Calculated properties

When LiGaTeS [I2_12_12_1, orthorhombic] is calculated with phonons at Γ and the response to a field (r²SCAN), the zero-frequency dielectric constant ε(0) given to AMSET is 8.8 and the effective polar optical phonon energy is 38 meV.
When Y2MnFeCl2 [P3m1, trigonal] is calculated with r²SCAN+rVV10, the net magnetic moment μ is 0.1 μ_B/atom.
When P-3m1 Ca(OH)2(0001) on Im-3m W(110) is calculated with r²SCAN+rVV10 (remark: an idealized interface; this method failed its lab check), the ion-clamped inverse interfacial capacitance Ci⁻¹ is -0.3 m²/F and the added EOT (electronic response only) is -0.1 angstrom.
We ran r²SCAN with HSE06 band edges on an oxygen monovacancy in Rb2BaCr2O8 [R-3m, rhombohedral] (6c site at fractional coordinates (0, 0, 0.33), growth optimized for forming this defect) (remark: further charges may be stable) and found that its defect formation energy ΔHD,q (q = +2, EF = EV) is -4.63 eV, its defect formation energy ΔHD,q (q = +1, EF = EV) is -1.84 eV and its defect formation energy ΔHD,q (q = 0, EF = EV) is 1.74 eV.
We ran r²SCAN+rVV10 on Sr4PbSe5 [I4/m, tetragonal] and found that its volume is 30 Å^3/atom.
We ran r²SCAN+rVV10 on C8H9F8N4NiP [P4/nmm, tetragonal] and found that its calculated minimum direct band gap is 2.16 eV.
When Rb4OSe [Fddd, orthorhombic] is calculated with hybrid DFT (HSE06), the calculated E_gap is 2.4 eV.
When YTi2Ga2 [I4/mmm] is calculated with DFT (r2SCAN), the net magnetic moment μ is 0.0 μ_B/atom.
We ran rVV10 on Ga2TeS4 [C2/m] (remark: doubtful: the cell and its end members may not have kept one structure) and found that its mixing enthalpy with respect to C2/m Ga2Te5 and C2/m Ga2S5 is -126.1 meV/atom.
We ran HSE06+SOC on holes in the valence band of NbSe2Br2 [C2/m, monoclinic] and found that its S at carrier concentration 1e+18 cm⁻³ and T = 600 K is 711 μV/K, its S at carrier concentration 1e+19 cm⁻³ and T = 600 K is 513 μV/K, its S at carrier concentration 1e+20 cm⁻³ and T = 600 K is 316 μV/K and its S at carrier concentration 1e+21 cm⁻³ and T = 600 K is 127 μV/K.
When n-type carriers in PZT 75/25 [Pm, monoclinic] is calculated with r²SCAN+SOC, the (S²σ/τ)_max at T = 300 K is 11 ×10¹⁰ W/(m K² s), the (S²σ/τ)_max at T = 600 K is 25 ×10¹⁰ W/(m K² s) and the (S²σ/τ)_max at T = 900 K is 32 ×10¹⁰ W/(m K² s).
When Al2CTe [I-42d, tetragonal] is calculated with DFT (r2SCAN), the bulk-to-shear modulus ratio is 1.61, the speed of longitudinal sound waves is 6.38 km s⁻¹, the shear sound velocity is 3.72 km s⁻¹, the mean sound velocity vm is 4.12 km s⁻¹, the ΘD is 463 K and the minimum lattice contribution to the thermal conductivity is 1.1 W/m-K.
When clinopyroxene ZnSiO3 [C2/c] (at 600 K) is calculated with DFT (r2SCAN), the κph is 2.1 W/m-K, the κL (isotopically pure) is 2.1 W/m-K, the lattice thermal conductivity at a grain size of 100 nm is 2.0 W/m-K, the lattice thermal diffusivity αL is 0.64 mm²/s, the isochoric heat capacity per unit volume is 3.28 MJ/(m³ K) and the Cv-weighted anharmonic phonon linewidth as % of frequency is 6.6.
We ran DFT (r2SCAN) on CaLa2Y6 [P-1, triclinic] and found that its E_f is 0.0 eV/atom.
We ran r²SCAN shifted to the HSE06 gap on Ga5P3Se2S [Pmm2] and found that its calculated E_onset − Eg is 0.43 eV, its energy at which direct absorption first reaches 10 per micrometre is 3.55 eV, its coefficient of direct absorption for 589 nm light is 0.00 per μm and its η_max of an ideal 0.5 μm thick solar cell (direct transitions only) is 8.1 %.
We ran DFT (r2SCAN) on Ba2RhAu3Sn4 [P-4m2, tetragonal] and found that its reflectance at 450 nm is 47 %, its reflectance at 550 nm is 52 %, its reflectance at 633 nm is 55 % and its reflectance at 650 nm is 56 %.
We ran DFT (r2SCAN) on SrIn2Sn2 [I4/mmm, tetragonal] and found that its absorption cross section per particle volume (C_abs/V) for a small sphere immersed in water, 400 to 700 nm is 11 μm²/μm³ and its absorption cross section per particle volume (C_abs/V) for a small sphere immersed in water, 700 to 1350 nm is 4.9 μm²/μm³.
When AuVSe2 [P6_3/mmc, hexagonal] is calculated with DFT (r2SCAN), the Vzz at the V nucleus is -3.22 ×10²¹ V/m², the V-site field-gradient asymmetry parameter is 0.97, the V quadrupolar coupling magnitude is 4.05 MHz, the frequency of the uppermost V NQR line is 0.780 MHz, the Vzz at the Se nucleus is 11.6 ×10²¹ V/m² and the Se-site field-gradient asymmetry parameter is 0.19.
When CaPd5Au2 [I4/mmm, tetragonal] is calculated with DFT (r2SCAN), the reflectance at 450 nm is 51 %, the reflectance at 550 nm is 52 %, the reflectance at 633 nm is 57 % and the reflectance at 650 nm is 58 %.
We ran PET-OMat-S+D3(BJ) (machine-learned potential) on OsO4 [I-42m] and found that its volume is 17 Å^3/atom. In experiments on OsO4 (C2), the volume is 16.43 Å³/atom (diffraction).
When Pt2MoO4 [R-3m, rhombohedral] is calculated with DFT (r2SCAN), the E_f is -1.2 eV/atom.
When InZrF5 [P2_1/c, monoclinic] is calculated with DFT (r2SCAN), the volume is 15 Å^3/atom.
When Zr3N2 [R-3m, rhombohedral] (uniaxial strain ∥ [1-100]: +2.4%) is calculated with DFT (r2SCAN), the average Poisson strain is -0.517 %.
When Ni2SnO4 [Fd-3m] is calculated with DFT (r2SCAN) (remark: not the ground state), the hole effective mass (harmonic mean over directions) is 2.046 m_0 and the maximum atom-resolved spin moment is 1.673 Bohr magnetons.
We ran DFT (PBEsol) on Ti3VCN [Imm2, orthorhombic] and found that its polycrystalline P-wave velocity is 8.182 km s⁻¹, its isotropic aggregate VS is 4.671 km s⁻¹ and its Debye characteristic temperature from elastic data is 671.2 K.
When Cu2ZnGeSe2S2 [C2] is calculated with HSE06+D3, the calculated minimum direct band gap is 1.73 eV, the ρ_calc is 5.17 g/cm3 and the signed distance to the hull of all other phases (positive above) is 4 meV/atom. Experimentally, Cu2ZnGeSe2S2 (alloy, I-4) has a band gap of 1.69 eV (film, external quantum efficiency edge).
We ran r²SCAN+rVV10 with HSE06 band edges on Sb on Se's site in BaAsSe3 [P21/c] (site 4e at 0.36 0.5 0.27) (remark: further charges may be stable) and found that its emission bandwidth at 300 K for hole capture by a center of charge -1 is 0.28 eV.
When Al3NP2 [P6_3mc, hexagonal] (under an applied pressure of 7.5 GPa) is calculated with DFT (r2SCAN), the calculated min. direct gap is 0.647 eV.
We ran r²SCAN+rVV10 on gamma-CuI [F-43m] and found that its ΔE_hull is 26 meV/atom, its E_coh is 2.96 eV/atom, its ρ_calc is 5.91 g/cm3 and its energy of formation including the spin-orbit interaction is -0.152 eV/atom. When CuI (F-43m) is measured, the cohesive energy is 124.6 kcal/mol (298 K), the density is 5.62 g/cm³ (marshite, 298 K) and the formation enthalpy is -67.8 kJ/mol, or -0.351 eV/atom (marshite, 298 K).
We ran DFT (r2SCAN) on Mg2Ni5GaB2 [P4/mbm] and found that its n(Ni 3d) per atom summed over filled states is 8.9, its DOS-weighted average of E − EF over occupied Ni 3d states is -2.48 eV, its n(Ga 4s) per atom summed over filled states is 1.3, its DOS-weighted average of E − EF over occupied Ga 4s states is -7.47 eV, its n(Ga 4p) per atom summed over filled states is 2.8 and its DOS-weighted average of E − EF over occupied Ga 4p states is -3.88 eV.
When NpCu4Al8 [I4/mmm] (+1.5% biaxial strain in the (001) plane) is calculated with DFT (r2SCAN) (remark: doubtful: the result may have an error that comes from the set-up or the analysis), the maximum atom-resolved spin moment is 3.789 Bohr magnetons.
When BaCaAu3 [Cmcm, orthorhombic] is calculated with DFT (r2SCAN), the reflectance at 450 nm is 41 %, the reflectance at 550 nm is 46 %, the reflectance at 633 nm is 49 % and the reflectance at 650 nm is 50 %.